crystal; symmetry; case; expt.; theory; remark; result
Ba3Te2; R-3m; -; -; r2SCAN+rVV10; -; "slope of ln(magnetic moment) vs. ln(volume) 0.28; bulk modulus of elasticity 20.6 GPa"
V6WMo3; P21/m; -; -; DFT-r2SCAN; -; "mean Bader atomic volume of vanadium 11.2 Å^3; mean Bader atomic volume of tungsten 20.0 Å^3; mean Bader atomic volume of molybdenum 18.2 Å^3"
A15 Cr3Si; -; -; formation enthalpy -33 kcal/mol (298 K); DFT-r2SCAN; -; formation enthalpy -0.16 eV/atom
RhZnIn; Cmcm; -; -; DFT-r2SCAN; -; "interband imaginary permittivity ε″ at 0.5 eV 34; interband imaginary permittivity ε″ at 0.75 eV 27; interband imaginary permittivity ε″ at 1 eV 31; interband imaginary permittivity ε″ at 1.25 eV 18; interband imaginary permittivity ε″ at 1.5 eV 14; interband imaginary permittivity ε″ at 2 eV 9.1"
LaMgPd6; P4/mmm; -; -; DFT-r2SCAN; -; "second-order elastic constant C11 158 GPa; second-order elastic constant C12 109 GPa; second-order elastic constant C13 112 GPa; second-order elastic constant C33 158 GPa; second-order elastic constant C44 52.7 GPa; second-order elastic constant C66 46.4 GPa"
N3Sc2Y; C2/m; -; -; DFT-r2SCAN; -; compression modulus 194 GPa
Mg2O8Sn3; P6_3mc; -; -; DFT-r2SCAN; -; "per-axis rms displacement of Mg atoms from equilibrium at 298 K 0.078 Å; per-axis rms displacement of Sn atoms from equilibrium at 298 K 0.063 Å; per-axis rms displacement of O atoms from equilibrium at 298 K 0.077 Å"
Ge2PbSSeTe; I4mm; -; -; GAM; -; formation enthalpy -0.17 eV/atom
CaPb2Te3; I4/mmm; -; -; DFT-HSE06; -; "theoretical density 6.812 g/cm^3; average nearest-neighbor distance ⟨d_NN⟩ 3.223 Å; unit-cell edge length a 4.580 Å; c 19.46 Å; ⟨d_NN⟩ (Te site, 6-fold coordination) 3.240 Å"
InSb2Se3; P-3m1; -; -; r2SCAN+rVV10; -; "indium 5s density of states at the Fermi energy per eV per indium atom 0.004; indium 5p density of states at the Fermi energy per eV per indium atom 0.002; antimony 5s density of states at the Fermi energy per eV per antimony atom 0.002; antimony 5p density of states at the Fermi energy per eV per antimony atom 0.020; selenium 4p density of states at the Fermi energy per eV per selenium atom 0.007"
Rh6VZn5; Cmmm; -; -; DFT-r2SCAN; -; "L* value 82; CIE 1976 a* coordinate -1; b* (CIELAB color) 0.00; CIE 1976 a,b chroma 1"
Fe2GaNNi; P4/mmm; -; -; DFT-r2SCAN; metallic, and in good metals electrons carry most of the heat; "ratio of bulk to shear moduli (K/G) 1.92; longitudinal elastic wave velocity (v_l) 6.24 km s⁻¹; transverse acoustic velocity 3.46 km s⁻¹; v_m 3.85 km s⁻¹; Debye temperature 518 K; amorphous limit of the lattice thermal conductivity 1.5 W/mK"
CrPt2S6; C2/m; -; -; r2SCAN+rVV10; -; "main component V_zz of the EFG tensor at Cr 1.50 ×10²¹ V/m²; EFG asymmetry (Cr) 0.09; abs(C_Q) for Cr 5.43 MHz; position of the highest-frequency peak in the chromium NQR spectrum 2.72 MHz"
Fm-3m Au(111) on P63/mmc NbSe2(0001); -; -; -; r2SCAN+rVV10; -; "work of separation per unit area 0.959 J/m2; d_min (film–substrate) 2.63 Å; contact potential difference V_CPD -0.535 eV"
Cu2O6PbW; P1; -; -; r2SCAN+U+rVV10; -; "Γ_4ph/Γ_total of heat-carrying phonons at 300 K (r2SCAN+U, BTE) 17.6 %; phonon mean free path at 50% cumulative lattice thermal conductivity at 300 K (BTE, r2SCAN+U) 6.2 nm"
Ca2Rh4GeSb3; P-4m2; -; -; DFT-r2SCAN; -; formation enthalpy -0.74 eV/atom
MgO3Sn; R3c; H_i; -; r2SCAN with HSE06 band edges; -; "(0/+1) thermodynamic transition level above the valence band edge 4.10 eV; (0/+1) thermodynamic transition level below the conduction band edge 0.04 eV"
Cu3N3Pt6Ti7; Pm-3m; -; -; DFT-r2SCAN; -; "theoretical density 11.66 g/cm^3; E_compound − E_competing phases 133 meV/atom; cohesive energy (E_coh) 5.94 eV/atom; density of states at the Fermi level 0.44 per eV per atom"
Ca6LaTe8; Fm-3m; -; -; r2SCAN+rVV10; -; Fermi-level density of states g(E_F) in the presence of SOC 0.33 per eV per atom
AlIn3NP3; Cm; -; -; DFT-PBEsol; -; V/N 21.1 Å3/atom
La3O6Sc; R-3; -; -; G0W0 with spin-orbit coupling; -; calculated E_g 6.48 eV
HgI2O2Pb2; C2/m; -; -; r2SCAN+rVV10; -; "shear modulus 16 GPa; E-modulus 41 GPa"
ScInS3; R3m; temperature: 300; -; Boltzmann equation in r2SCAN+rVV10; -; "directionally averaged lattice thermal conductivity κ_L at 300 K from the r2SCAN phonon BTE 9.97 W/mK; lattice thermal conductivity along the least conductive direction at 300 K (dispersion-corrected r2SCAN) 2.15 W/mK; κ_ph anisotropy ratio (max/min, 300 K, r2SCAN-BTE) 6.46; mode-averaged phonon linewidth normalized by frequency at 300 K in r2SCAN with van der Waals corrections 1.2 %; relative coherence contribution to the lattice thermal conductivity at 300 K (BTE, r2SCAN) 0.69 %"
amorphous Al19.8Ti16.8O63.4; -; -; -; r2SCAN with HSE06's shift; a learned potential made the glass; "calculated Tauc gap 4.228 eV; n(633 nm) 2.043"
K2O12P4Zn; Cc; -; -; DFT-r2SCAN; signs depend on the cell's orientation; "piezoelectric charge constant (d31) 1.6 pC/N; piezoelectric charge constant (d32) -0.5 pC/N; piezoelectric charge constant (d33) -3.0 pC/N; piezoelectric charge constant (d35) 5.5 pC/N"
HLi3O4Te; P2_1/m; holes in the valence band; -; HSE06 + spin-orbit coupling; -; "max. power factor/τ (T = 300 K) 8.2 ×10¹⁰ W/(m K² s); max. power factor/τ (T = 600 K) 19 ×10¹⁰ W/(m K² s); max. power factor/τ (T = 900 K) 26 ×10¹⁰ W/(m K² s)"
Al2Cu3PdTi2; P-4m2; -; -; DFT-r2SCAN; -; "main component V_zz of the EFG tensor at Ti -1.02 ×10²¹ V/m²; EFG asymmetry (Ti) 0.90; abs(C_Q) for Ti 6.09 MHz; position of the highest-frequency peak in the titanium NQR spectrum 1.19 MHz; main component V_zz of the EFG tensor at Pd -0.87 ×10²¹ V/m²; EFG asymmetry (Pd) 0.00"
Co6MgZr5; Immm; -; -; DFT-r2SCAN; -; "4d-projected electron count per Zr site in the occupied bands 3.2; band center ε_4d − E_F of occupied Zr states -2.39 eV; 3d-projected electron count per Co site in the occupied bands 7.8; band center ε_3d − E_F of occupied Co states -2.18 eV"
BiInSe3; Pnma; -; BiInSe3 (alloy, R-3m): band gap 0.85 eV (film, optical); r2SCAN+rVV10; -; calculated E_g 1.38 eV
NbP2S8; P-4n2; (101) face, outermost layer a half layer of S, subsurface P, from the bulk band edges; -; DFT-r2SCAN; -; CBM depth below vacuum 4.02 eV
HfZr2Ni4Sb4; I-42m; -; -; r2SCAN + spin-orbit coupling; The undoped crystal's own electrons and holes change the coefficient by 10 μV/K or more up to 10¹⁸ per cm³ at 600 K and up to 10¹⁹ at 900 K, and the second set's often at heavier doping and lower temperature too. Those values, of which some even have their sign reversed, hang on the gap, and on giving electrons and holes the same relaxation time. HSE06 gives these bands a gap of 0.82 eV; "S (undoped, τ ∝ 1/DOS, 600 K) -377 μV/K; S (undoped, τ ∝ 1/DOS, 900 K) -334 μV/K"
La2Au5Al3; Ibam; -; -; DFT-r2SCAN; -; "real part of the relative permittivity at 633 nm -8.4; ε_2 at 633 nm 11"